Simulation summary

- ScOsB2 (Pnma): r²SCAN density 9.47 g/cm3, signed distance to the hull of all other phases (positive above) -22 meV/atom, cohesive energy 6.87 eV/atom, density of states at the Fermi energy 0.31 per eV per atom
- BaFe4O7 (P312): r²SCAN average volume per atom 13.1 Å³/atom [experiment: BaFe4O7 (P63/m): volume = 13.27 Å³/atom (diffraction)]
- hexagonal BaRh3B2 (P6/mmm, No. 191): r²SCAN density 9.18 g/cm3, cohesive energy 5.59 eV/atom, density of states at the Fermi energy 0.288 per eV per atom
- LiBaP (P-6m2): r²SCAN density 3.81 g/cm3, signed distance to the hull of all other phases (positive above) 39 meV/atom, cohesive energy 3.40 eV/atom
- Cd2TeSe (P-4m2): GGA-PBE ΔH_mix relative to CdTe (F-43m) and CdSe (F-43m) 13.93 meV/atom
- antiperovskite La3AlN (Pm-3m): r²SCAN formation energy -0.88 eV/atom
- Ca2Pt3O8 (C2/m): r2SCAN+U+rVV10 average volume per atom 12.9 Å³/atom [experiment: Ca2Pt3O8 (R-3m): volume = 13.13 Å³/atom (diffraction)]
- GaP: HSE ε_s 11.0 [experiment: static permittivity = 11.11]